## CrOCl in Pmmn
HSE06 results
theoretical energy gap: 3.29 eV
experiment: band gap = 2.8 eV

## La<sub>2</sub>Cu<sub>3</sub>InSn<sub>4</sub> in P-4m2, #115
r2SCAN results
plasma frequency: 2.52 eV
r.m.s. Fermi speed: 5.96 ×10⁵ m/s
λ × ρ<sub>0</sub>: 53.1 ×10⁻¹⁶ Ω m²
minimum plasma energy ħω_p: 1.40 eV
ħω_p (max): 2.93 eV
product of bulk resistivity and mean free path (ρ<sub>0λ</sub>) along the optimal axis: 42.0 ×10⁻¹⁶ Ω m²

## G-phase MnAl<sub>12</sub>
r2SCAN results
net magnetization: 0.00 μB/atom

## SrCu<sub>2</sub>F<sub>6</sub> in P-31m, #162
r²SCAN0 results
volume per atom: 13.9 Å³/atom

## Ta<sub>2</sub>N (ditantalum nitride) in P-31m, #162, dilute limit of Fe doping
r2SCAN results
remark: it replaces Ta; with a chemical potential of -0.39 eV for the replaced atom
enthalpy of solution from the pure element: 1.61 eV

## Ti<sub>6</sub>IrZn in Amm2, #38
r2SCAN results
DOS(E<sub>F</sub>): 0.78 per eV per atom

## Ge<sub>2</sub>S<sub>3</sub> in P6<sub>3</sub>/mmc, #194
r2SCAN results
smallest principal plasma frequency ħω_p: 2.02 eV
second-largest principal plasma energy ħω_p as a fraction of the largest: 1
flat-surface solar absorptance: 62 %
plasmonic quality factor −ε<sub>1</sub>/ε<sub>2</sub> at 1550 nm: 1.91
R(1550 nm): 71 %
reflectivity difference ΔR between polarisations at λ = 1550 nm: 59 points

## C14H10ClN3O4 in P-1
r²SCAN+rVV10 results
E above hull: 328 meV/atom
cohesive energy (E<sub>coh</sub>): 5.14 eV per atom
density ρ: 1.68 g/cm^3

## PdAu in R-3m
PBEsol+DMFT results
max. long-lived d moment (PM state): 0.055 μ_B
largest unscreened (instantaneous) d-shell local moment: 0.640 μ_B
quasiparticle mass enhancement factor m*/m<sub>b</sub>: 1.079

## CsInS<sub>2</sub> in R-3m, #166
MACE-MPA-0 (machine-learned potential) results
lowest q = 0 optical phonon frequency ν<sub>opt</sub> (minus sign if imaginary): 54.44 1/cm

## MnP-type rhodium germanide
optB86b-vdW results
enthalpy of formation: -0.54 eV per atom
experiment: formation enthalpy = -113.8 kJ/mol (direct synthesis calorimetry)

## Ba<sub>2</sub>Sr<sub>2</sub>Bi<sub>2</sub>O in I4/mmm, #139, (100)-oriented surface, terminated by Ba<sub>2</sub>Sr<sub>2</sub>Bi<sub>2</sub>O over Ba<sub>2</sub>Sr<sub>2</sub>Bi<sub>2</sub>O, from the bulk band edges
HSE06 results
conduction band minimum below the vacuum level: 2.32 eV

## HfIrAl<sub>5</sub> in P4/mmm, #123
r2SCAN results
shear modulus of elasticity: 76.5 GPa
Young's modulus of elasticity: 192 GPa
negative ratio of transverse to axial strain: 0.25
density ρ: 7.14 g/cm^3
bulk modulus of elasticity: 130 GPa
universal anisotropy: 0.16

## Fe<sub>2</sub>TiO<sub>5</sub> (ferric titanate) in C2/c, #15, at 600 K
r²SCAN+U results
third-order force as a percentage of the second-order force for classical thermal displacements: 21
four-phonon percentage of the total scattering rate of heat-carrying phonons: 16
percentage of lattice thermal conductivity from wave-like tunnelling: 36

## Y2Ir3CuSi4 in P-4m2
r2SCAN results
shear modulus of elasticity: 51.9 GPa
Young's modulus of elasticity: 141 GPa
negative ratio of transverse to axial strain: 0.36
density ρ: 9.36 g/cm^3
bulk modulus of elasticity: 171 GPa
universal anisotropy: 0.76

## FeNi<sub>9</sub>Sb<sub>2</sub> in P4/mmm, #123
r2SCAN results
theoretical SOC-corrected band gap: 0.00 eV

## CsNaTiO<sub>3</sub> in Cmcm, #63, niobium at the titanium position (NbTi)
r²SCAN with HSE06 band edges results
remark: further charges may be stable
full width at half maximum of the emission band at 300 K for hole capture at charge 0: 0.66 eV

## BiMn<sub>2</sub>Cl<sub>8</sub> in P-1, #2
r²SCAN+U+rVV10 results
monolayer ionization potential: 7.31 eV
χ (monolayer): 7.12 eV
layer thickness between outermost atomic planes: 3.79 Å
bulk layer spacing d: 6.36 Å
minimum interlayer atom–atom distance: 3.53 Å

## beta-antimony tetroxide in C2/c, #15, carbon at the oxygen position (CO), site 8f at 0.19 0.45 0.68, in the growth that favours it most
r²SCAN with HSE06 band edges results
formation energy with the Fermi level at midgap: 5.23 eV

## Cs2MnSnTe4 in Fddd, (010) surface, ending in 2 Te over Cs2MnSn, from the bulk band edges
HSE06 results
conduction band minimum below the vacuum level: 3.77 eV

## VMn3Pd12 in P4/mmm
r2SCAN results
net magnetization: 0.83 μB/atom

## Fr<sub>2</sub>RbYbCl<sub>6</sub> in Fm-3m, #225
r²SCAN+rVV10 results
enthalpy of formation: -2.39 eV per atom

## Sc3ZrTi in Amm2
r2SCAN results
shear modulus of elasticity: 37.7 GPa
Young's modulus of elasticity: 95.2 GPa
negative ratio of transverse to axial strain: 0.26
density ρ: 3.97 g/cm^3
bulk modulus of elasticity: 66.8 GPa
universal anisotropy: 0.36

## PdPt<sub>2</sub>Bi<sub>2</sub> in R-3m, #166
r2SCAN results
enthalpy of formation: -0.23 eV per atom

## H10B2N2 in Pc
r²SCAN+SOC results
spin-orbit-induced spin splitting in the valence band: 0.00 meV
conduction-band spin splitting Δ<sub>c</sub>: 0.00 meV

## Cs<sub>2</sub>Li<sub>14</sub>Pb<sub>3</sub>O<sub>14</sub> in Immm, #71, electron transport
HSE06+SOC results
Seebeck coefficient at 900 K and a carrier concentration of 1e+18 cm⁻³: -571 uV/K
Seebeck coefficient at 900 K and a carrier concentration of 1e+19 cm⁻³: -374 uV/K
Seebeck coefficient at 900 K and a carrier concentration of 1e+20 cm⁻³: -188 uV/K
Seebeck coefficient at 900 K and a carrier concentration of 1e+21 cm⁻³: -53 uV/K

## BaTaO<sub>3</sub> in Pm-3m, #221, on the lattice of BaScO3
r2SCAN results
ρ(300 K): 14.7 uOhm cm

## ScS(100)/PtAl(100)
r²SCAN+rVV10 results
interface separation energy: 1.50 J/m^2
minimum atom–atom distance between film and substrate: 2.56 Å
contact potential difference: -1.73 eV

## 2H-molybdenum diselenide in P6<sub>3</sub>/mmc, #194
PBE results
C<sub>33</sub>: 1.7 GPa
C<sub>44</sub>: 0.8 GPa
C<sub>66</sub>: 55.7 GPa
experiment: C33 = 54.9 GPa (femtosecond pump-probe), C44 = 17.75 GPa (Raman spectroscopy), C66 = 71 GPa (single crystal, micro-Brillouin light scattering)

## K<sub>7</sub>PaP<sub>4</sub> in Pmn2<sub>1</sub>, #31
r²SCAN+rVV10 results
mean K Bader volume: 23.5 Å³
mean Pa Bader volume: 24.9 Å³
mean P Bader volume: 47.5 Å³

## In<sub>2</sub>Al<sub>2</sub>N<sub>3</sub>As in Cmm2, #35, at 1.5 GPa
HSE06 results
volume per atom: 15.2 Å³/atom

## SrZn2Al2 in P4/mmm
PBEsol results
lowest q = 0 optical phonon frequency ν<sub>opt</sub> (minus sign if imaginary): 132.4 1/cm
phonon-limited in-plane resistivity ρ<sub>ab</sub> at 300 K: 10.05 uOhm cm
e-ph resistivity at 300 K (I ∥ c): 14.74 uOhm cm
λ<sub>ep</sub>: 0.314
conduction-electron mean free path at 300 K: 12.78 nm